Measurements on unstrained BP (zincblende, F-43m) find an electron mass of 0.67 m_e (300 K). SCAN predicts that wurtzite BP (P63mc) (+1.6% biaxial strain in the (11-20) plane) has an electron effective mass m* of 0.35 m_0.
hybrid DFT (HSE06) gives Br2CdXe2 (P-3m1, trigonal) a computed smallest direct gap of 4.52 eV.
DFT (PBEsol) predicts that NiZr2 (I4/mcm, tetragonal) (under an applied pressure of 6 GPa) has a volumetric change of -4.185 %.
DFT (r2SCAN) gives P4Sn3 (P2_1/c, monoclinic) a heat of formation of -0.03 eV/atom.
r²SCAN+rVV10 predicts that NiTa2Te5 (Cmcm) has a heat of formation of -0.40 eV/atom.
r²SCAN+rVV10 gives CaSe4Y2 (P2/m, monoclinic) a pressure dependence of the mean index of refraction d⟨n⟩/dP of 20.98 10⁻³ per GPa, a highest photoelastic stress coefficient of 6.85 per TPa, a maximum M2 (longitudinal acoustic mode) of 22.68 10⁻¹⁵ s³/kg and a largest Brillouin scattering figure of merit n⁷p²/ρv of 782 10⁻⁹ m² s/kg.
DFT (r2SCAN) gives BLi2O4Tl (I-42m, tetragonal) a heat of formation of -1.89 eV/atom.
r²SCAN+rVV10 gives titanium monotelluride (P-6m2, hexagonal) a net magnetic moment μ of 0.00 μB per atom.
When ThSe (NaCl type, Fm-3m) is measured, the density is 10.18 g/cm³ (X-ray density, X-ray diffraction). DFT (r2SCAN) predicts that thorium monoselenide (Cmcm, orthorhombic) has a crystallographic density Dx of 10.19 g/cm3, a cohesive energy (E_coh) of 5.79 eV/atom and an electronic DOS g(EF) of 0.614 per eV per atom.
DFT (r2SCAN) gives Li3O3Sb (R-3, rhombohedral) a computed electronic band gap of 3.28 eV.
HSE06@PBE gives lithium borocarbide (P6_3/mmc, hexagonal) (+1% axial strain in the [1-100] direction) a computed electronic band gap of 1.60 eV.
r²SCAN+rVV10 predicts that Hg2WO4 (C2/c) has a volume per atom of 16.0 Å3/atom.
WC predicts that AgNb3 (Pm-3m, cubic) has a heat of formation of 0.24 eV/atom.
PBE+D3(BJ) predicts that a sheet of BiSb3Se2Te4 (Cm, monoclinic) (3-layer stack) has an energy of cleavage of 0.43 J m⁻².
DFT (r2SCAN) gives AlB6Sc2 (P6/mmm, hexagonal) a net magnetic moment μ of 0.00 μB per atom.
Experimentally, InLi (Fd-3m) has a volume of 19.53 Å³/atom (diffraction). DFT (PBEsol) gives B32 InLi a volume per atom of 19.5 Å3/atom.
hybrid DFT (HSE06) predicts that HfS3Tl2 (P2_1/m, monoclinic) has a computed electronic band gap of 1.40 eV.
DFT (PBE) gives the CoFe2Mn(110) surface (P4/mmm, tetragonal) (t_film = 5.9 Å) a D(EF) of 1.175 states/eV per atom, a spin polarization around the Fermi energy of 11.34 % and a largest on-site spin moment of 3.033 μ_B.
PBE+D3(BJ) predicts that Mg4SO3 (Pm-3m) (remark: doubtful: the cell and its end members may not have kept one structure) has a mixing energy relative to MgO and MgS in the Fm-3m structure of 327.9 meV atom⁻¹.
DFT (r2SCAN) gives Cs3FeS3 (P6_3/m, hexagonal) a crystallographic density Dx of 3.11 g/cm3 and a cohesive energy (E_coh) of 3.31 eV/atom.
PBEsol+D3(BJ) predicts that rock-salt strontium oxide (biaxial ε∥ = -0.5%, (111) plane) has an energy difference ΔE with respect to the unstrained lattice of 0.520 meV atom⁻¹ and a mean in-plane stress (negative in compression) of -0.945 GPa.
DFT (r2SCAN) gives Co4GaMn2P (P4/mmm, tetragonal) a computed electronic band gap of 0.00 eV.
MACE-MPA-0 (machine-learned potential) predicts that neutral Ta on the Nb site (site 2 of 2) in N4Nb3Ta (C2, monoclinic) (32-site supercell, all Δμ = 0 relative to the elemental phases) has a defect formation enthalpy ΔHf of -0.04 eV.
DFT (PBE) predicts that AlAs3Ga2InSb (R3m, rhombohedral) ((1,1) superlattice) has a crystallographic density Dx of 4.883 g/cm3, an average nearest-neighbour interatomic distance of 2.554 Å, a lattice parameter along the a axis of 4.212 Å, a unit-cell parameter c of 41.68 Å, an In–neighbour distance averaged over the 4 closest atoms of 2.725 Å and an Al–neighbour distance averaged over the 4 closest atoms of 2.532 Å.
MS2 gives GeSeSnTe (Pm, monoclinic) an electron effective mass m* of 0.18 m_0.
optB88-vdW predicts that AlCuTi2 (I4/mmm, tetragonal) has a computed electronic band gap of 0.00 eV.
In the lab, SiC (6H, P63mc) shows a thermal conductivity of 4.9 W/(cm K) (in the basal plane, 298 K). DFT (PBEsol) predicts that 8H-SiC (P63mc) (started as P63mc (form 1)) has a lowest ω_opt(Γ) (< 0 if imaginary) of 109.4 cm-1 and a lattice thermal conductivity perpendicular to the c axis at 300 K of 390.8 W m-1 K-1.
r²SCAN+rVV10 predicts that Ca2N (P63/mmc) has a net magnetic moment μ of 0.00 μB per atom.
hybrid DFT (HSE06) gives HSbSrZn (P6_3mc, hexagonal) a computed smallest direct gap of 1.66 eV and a crystallographic density Dx of 5.21 g/cm3.
PET-MAD-S 1.6 (machine-learned potential) gives delafossite silver indium oxide (biaxial ε∥ = +3.6%, (0001) plane) a lattice thermal conductivity (κxx + κyy + κzz)/3 at 300 K of 11.21 W m-1 K-1, a lattice thermal conductivity perpendicular to the c axis at 300 K of 9.746 W m-1 K-1, a κph ∥ c at 300 K of 14.13 W m-1 K-1 and a κl,avg (300 K, no isotope scattering) of 11.24 W m-1 K-1.
When ZrSiO4 (I41/a) is measured, the volume is 10.09 Å³/atom (diffraction). PET-OMAD-S (machine-learned potential) predicts that reidite (zirconium silicate) has a volume per atom of 9.8 Å3/atom.
an optimally tuned hybrid (PBE-based) gives Na2O3Pb2 (I2_13, cubic) an optimally tuned αSR of 21.9 % and a Wannier function spread (tuning orbital) of 5.44 Å².